We ran r²SCAN on orthorhombic NaTiON (Pmmn) (spin-paired calculation) and found that its calculated least direct gap is 0.81 eV.
When the 3C-SiC (110) surface (d$_{slab}$ = 6.2 Å, hydrogen termination) is calculated with r²SCAN, the distance between the film's outermost nuclei other than H is 4.604 Å and the shortest distance between two atoms other than H is 1.868 Å.
We ran GGA-PBE on orthorhombic KTiCrH$_7$ (Cmme) and found that its density is 2.59 g/cm³, its energy above competing phases is 46 meV/atom and its cohesive energy is 2.76 eV/atom.
We ran r²SCAN on CeIr2Ge2 (P4/nmm) and found that its density is 12.20 g/cm³, its energy above competing phases is -75 meV/atom, its cohesive energy is 6.05 eV/atom and its states at Fermi level is 0.68 per eV per atom.
When NiPtGeSi (Pm) is calculated with r²SCAN+rVV10 (remark: doubtful: it includes the strain energy of another functional's geometry), the energy of formation is -0.47 eV per atom.
We ran LDA on tetragonal KInTe$_2$ (I4/mcm) and found that its mean electron mass is 0.25 electron masses.
When rhombohedral TiTc$_3$ (R$\bar{3}$m) is calculated with r²SCAN, the volume is 14.5 Å³ per atom.
We ran PBEsol, quasi-harmonic to first order on cubic La$_3$MgO (Pm$\bar{3}$m) and found that its mean linear thermal expansion at 300 K by PBEsol is 10.9 10⁻⁶/K, its mean linear thermal expansion from 300 to 1000 K by PBEsol is 11.8 10⁻⁶/K, its mean Grüneisen parameter at 300 K by PBEsol is 1.26 and its thermal pressure coefficient at 300 K by PBEsol is 1.95 MPa/K.
We ran r²SCAN+U+rVV10 on tetragonal CrTiBr$_6$ (P4$_2$/m) and found that its volume is 29.9 Å³ per atom.
We ran r²SCAN+rVV10 on cubic ordered CaBr$_{0.5}$Cl$_{1.5}$ (Pn$\bar{3}$m) and found that its density is 2.84 g/cm³, its energy above competing phases is 65 meV/atom and its cohesive energy is 4.26 eV/atom.
We ran r²SCAN on cubic Tc$_2$FeSi (Fm$\bar{3}$m) and found that its density is 9.05 g/cm³, its energy above competing phases is -5 meV/atom, its cohesive energy is 5.79 eV/atom and its states at Fermi level is 0.63 per eV per atom.
We ran GGA-PBEsol on Co2BeSi (Fm-3m) and found that its density is 6.89 g/cm³ and its states at Fermi level is 0.34 per eV per atom.
When beta1-V$_2$H is calculated with r²SCAN, the energy of formation is -0.18 eV per atom.
When cubic BaCl$_2$ (Fm$\bar{3}$m) is calculated with GGA-PBEsol (remark: doubtful), the mean linear thermal expansion coefficient at 300 K is 21.81 10⁻⁶/K.
When monoclinic Se (C2/m) is calculated with r²SCAN+D3, the net moment is 0.00 μB per atom.
We ran the Hubbard-I limit (on PBEsol, with multiplets scaled to measurement) on tetragonal LaEuPd$_6$ (P4/mmm) and found that its f ion's valence in the Hubbard-I limit is 3 and its energy to bring an electron from the filled bands into the f shell, in the Hubbard-I limit is 0.8 eV.
When hexagonal MgV$_2$O$_3$ (P6$_3$/mcm) is calculated with r²SCAN+U, the density is 4.91 g/cm³ and the energy above competing phases is 75 meV/atom.
When orthorhombic ZrP$_2$ (Pnma) is calculated with r²SCAN, the share of sunlight that a flat surface absorbs is 51 %, the plasmonic quality −ε1/ε2 at 633 nm is 0.00 and the reflectance at 633 nm is 46 %.
When cubic MgZnAl$_4$O$_8$ (F$\bar{4}$3m) is calculated with GGA-PBEsol, the calculated band gap is 4.42 eV.
We ran PET-MAD-S 1.6 (machine-learned potential) on trigonal TiNbC (P3m1) (remark: without LO-TO splitting) and found that its top optical phonon is 603 cm⁻¹.
When AuAl2 (Fm-3m) (on the lattice of AuIn2) is calculated with PW91, the density of states within about 0.2 eV of the Fermi level is 0.386 states/eV per atom and the mean Fermi velocity is 9.723 10⁵ m/s.
We ran r²SCAN+U on Mn2Tc3O8 (C2/m) (remark: the magnetic order is undecided) and found that its largest atomic moment is 4.15 μB, its magnetisation is 0.00 T and its lead of parallel spins over the best other order is -111 meV per magnetic atom.
When cubic ZrTaRu$_2$ (Fm$\bar{3}$m) (spin-paired calculation) is calculated with GGA-PBE, the energy of formation is -0.47 eV per atom.
We ran r²SCAN on orthorhombic Ca$_5$Te$_3$O$_{14}$ (Cmce) and found that its energy of formation is -2.27 eV per atom.